Simulation summary

HSE06 gives a sheet of Bi2MnSe2Te2 a computed band gap of 1.4 eV.

r2SCAN+rVV10 predicts that HgLiTe2Tl (I-4m2) (remark: without LO-TO splitting) has a highest zone-center phonon frequency of 270 cm⁻¹.

PBE predicts that FLi (remark: doubtful) has a hole mass (harmonic mean over directions) of 2.385 m_e.

r2SCAN predicts that F6LuNa3 (Ia-3) has a static dielectric constant of 5.

r2SCAN gives BaCoO3 (R-3m) a formation energy of -2.0 eV per atom.

PET-OMAD-S (machine-learned potential) predicts that ordered Mg0.75Zn0.25O (Cm) has a transverse speed of sound in a polycrystal of 3.417 km/s and an elastic Debye temperature of 501.1 K.

r2SCAN+rVV10 gives Cl3K2Tl (P4/mmm) a formation energy of -1.9 eV per atom.

r2SCAN+rVV10 predicts that Cr2O4(IO3) (P1) has a density of 4.17 g/cm³ and a cohesive energy of 4.30 eV/atom.

r2SCAN predicts that CaGaN (P4/nmm) has a net magnetic moment of 0.0 μB per atom.

r2SCAN predicts that Cl3CuRb (Pbcn) has a spin polarisation of a current along its best direction of 0.0 %, a largest altermagnetic splitting of 0.00 eV, a mean altermagnetic splitting of 0.000 eV and a lead of the best altermagnetic order over the best other of -0.2 meV per magnetic atom.

PBEsol predicts that Te4Ti3 (P63/m) has a density of 6.12 g/cm³ and a states at Fermi level of 0.43 per eV per atom.

LDA predicts that C3Si2Ta (I-4m2) has an elastic constant C33 of 330.9 GPa, an elastic constant C44 of 82.14 GPa, a Poisson's ratio (Hill average) of 0.331, a longitudinal speed of sound in a polycrystal of 7.051 km/s, a transverse speed of sound in a polycrystal of 3.546 km/s and an elastic Debye temperature of 525.4 K.

HSE06 predicts that AlLiS6Zr2 (P-31m) has a computed least direct gap of 2.21 eV.

Measurements on unstrained Li (Im-3m) find a volume of 21.63 Å³/atom (293 K, diffraction). r2SCAN gives Li (Im-3m) (-4.5% biaxial strain in the (001) plane) a volume of 21 Å³ per atom.

r2SCAN+U+rVV10 predicts that Co(OH)2 (C2/m) has a volume of 8 Å³ per atom.

In experiments on OZn (hexagonal, P63mc), the bulk modulus is 143.5 GPa (single crystal, 293 K, Reuss value from single-crystal elastic constants). PBEsol gives B3 OZn a bulk modulus of 147 GPa.

PBEsol gives Li5Zn2 (R-3m) (on the lattice of Li5Sn2) a resistivity at 300 K of 27 μΩ cm.

a learned potential, on a structure that the potential relaxed and DFT didn't gives MgMoN4Sr2 (I-4) a volume by a learned potential, on a structure that it relaxed and DFT didn't of 15.69 Å³ per atom, a formation energy by a learned potential, on a structure that it relaxed and DFT didn't of -0.847 eV per atom and an energy above rivals by a learned potential, on a structure that it relaxed and DFT didn't of 88 meV per atom.

Experimentally, TaC (Fm-3m) has a volume of 11.04 Å³/atom (diffraction). PBEsol gives rock-salt TaC (Fm-3m) a volume of 11 Å³ per atom.

PBEsol+DMFT at 600 K, paramagnetic gives As2CrMn2O2Sr2 (I4/mmm) (double counting: following, kelvin: 600) a gap of the paramagnet by DMFT of 0.4 eV, a paramagnet's largest lasting local moment along one axis by DMFT of 4.5 μB and a largest instantaneous local moment along one axis by DMFT of 4.59 μB.

a learned potential, quasi-harmonic to first order, on a structure that the potential relaxed and DFT didn't gives B4Co4La (P42/n) a thermal expansion along c at 300 K by a learned potential of 5.7 10⁻⁶/K.

PET-OMAD-S (machine-learned potential) gives NbO (Pm-3m) (at 6 GPa) (remark: without LO-TO splitting) a highest zone-center phonon frequency of 515 cm⁻¹.

PBE+D3(BJ) predicts that a sheet of 4H-S2Sn (P63mc) (4 layers) has a cleavage energy of 0.3 J/m².

HSE06 gives glaserite K1.5Na0.5SO4 a computed band gap of 7.5 eV.

r2SCAN+rVV10 gives NaO3Ru (Pnma) a density of 5.43 g/cm³, an energy above competing phases of 7 meV/atom and a cohesive energy of 4.69 eV/atom.

r2SCAN gives CaGe2Mg4Pb (P4/mmm) a highest vibration at Γ, without the longitudinal shift of 278 cm⁻¹, a lowest optical vibration of 45 cm⁻¹ and a frequency of Ca in step with its own copies of 97 cm⁻¹.

PET-OMAD-S (machine-learned potential) predicts that ordered Na0.75Li0.25F (Pm-3m) has a volume of 12 Å³ per atom.

LDA predicts that the (010) surface of O4TaW (Cmmm) (14.2 Å film) (remark: doubtful: it includes the strain energy of another functional's geometry) has a surface energy of 1.7 J/m².

HSE06 with spin-orbit coupling predicts that PdGeS (R3) has a computed band gap of 0.8 eV.

HSE06 gives CaCsF2H (P4/mmm) a computed least direct gap of 5.75 eV.

In the lab, AgO3P (P21/c) shows a volume of 13.24 Å³/atom (293 K, diffraction). r2SCAN+rVV10 predicts that AgO3P (P212121) has a volume of 13 Å³ per atom.

Measurements on LiNbO3 (R3c) find a bulk modulus of 112 GPa. r2SCAN gives ilmenite-type LiNbO3 a bulk modulus of 90 GPa.